Computed values

| Formula | Symmetry | System | Functional | Remark | Result | observed |
|---|---|---|---|---|---|---|
| tetragonal Ge1 S4 Zn2 | I-42m | - | HSEsol | - | calculated lowest direct bandgap 3.64 eV; calculated band gap in the presence of spin-orbit coupling 3.62 eV; ρ_calc 3.78 g/cm^3; E_hull (compound itself excluded from the hull) 9 meV/atom | - |
| amorphous Al₂O₃-HfO₂-SiO₂ (molar ratio 25.8:42.8:31.4) | - | - | r²SCAN+rVV10 | a learned potential made the glass | dielectric constant (electronic part) 3.15; static dielectric constant 10.7 | - |
| monoclinic indium vanadate | C2/m | holes in the valence band | HSE06 + spin-orbit coupling | - | thermopower at 300 K for a doping level of 1e+18 cm⁻³ 657 uV/K; thermopower at 300 K for a doping level of 1e+19 cm⁻³ 459 uV/K; thermopower at 300 K for a doping level of 1e+20 cm⁻³ 263 uV/K; thermopower at 300 K for a doping level of 1e+21 cm⁻³ 92 uV/K | - |
| tetragonal O6 Pa1 Pu1 | I4/m | - | DFT (r2SCAN) | - | in-plane (ab) electron effective mass 6.0 m0 | - |
| L13 Pt₃Cu | - | - | DFT (r2SCAN) | - | shortest Pt–Cu bond length 2.72 Å; Pt–Pt nearest-neighbor distance 2.72 Å | - |
| rhombohedral Sn4 Ti6 Y1 | R-3m | - | DFT (r2SCAN) | - | average Y Bader charge 1.57 e; average Ti Bader charge 0.83 e; average Sn Bader charge -1.64 e | - |
| orthorhombic O8 S2 Sm2 Ta3 | Pnnm | (1 2 0)-oriented surface | DFT (r2SCAN) | may be polar | surface formation energy 1.17 J m⁻² | - |
| tetragonal Co2 Nb2 Zn1 | P4/mbm | - | r²SCAN + spin-orbit coupling | - | orbital moment μ_L of Nb for spins parallel to the c axis 0.003 Bohr magnetons; orbital moment of Nb for a-axis magnetisation 0.000 Bohr magnetons; orbital moment of Co for a-axis magnetisation 0.034 Bohr magnetons | - |
| antiperovskite Sr3SnO | Pm-3m | - | DFT (r2SCAN) | - | minimum optical phonon frequency ω_min at the Γ point (imaginary modes negative) 85.16 cm-1 | - |
| orthorhombic Ir1 Zr1 | Cmcm | non-spin-polarized | DFT (r2SCAN) | - | atomic volume 18.2 Å³ per atom | Ir1 Zr1 (Pm-3m): volume 18.26 Å³/atom (diffraction) |
| Fm-3m Rh(111) on Cmcm BaZnOS(010) | - | - | r²SCAN+rVV10 | this method failed a lab check: work of separation | work of separation 1.62 J m⁻² | - |
| TiPo3O8 | Ia-3 | - | hybrid DFT (HSE06) | - | total (electronic + ionic) dielectric constant 51.0 | - |
| trigonal O6 Ru1 Ti2 | P312 | under biaxial strain of -1.5% in the (0001) plane | DFT (r2SCAN) | - | net magnetic moment μ 0.22 μB/atom | - |
| monoclinic O7 Sc2 Sn1 Ti1 | Cm | - | HSE06+BSE | - | E_b (lowest direct exciton) 1.485 eV; E_X (lowest bright state) 4.603 eV; n at 589 nm including e–h interaction 2.097 | - |
| triclinic ordered In₀.₅Ga₁.₅O₃ | P-1 | temp. 300 K | DFT (r2SCAN) | - | median heat-carrier MFP 88 nm; median v_g (heat carriers) 3.2 km s⁻¹; median relaxation time τ of the heat carriers 22 ps | - |
| AgGa5Se4S4 | P-42m | at 600 K | DFT (r2SCAN) | - | median heat-carrier MFP 12 nm; median v_g (heat carriers) 1.7 km s⁻¹; median relaxation time τ of the heat carriers 6.7 ps | - |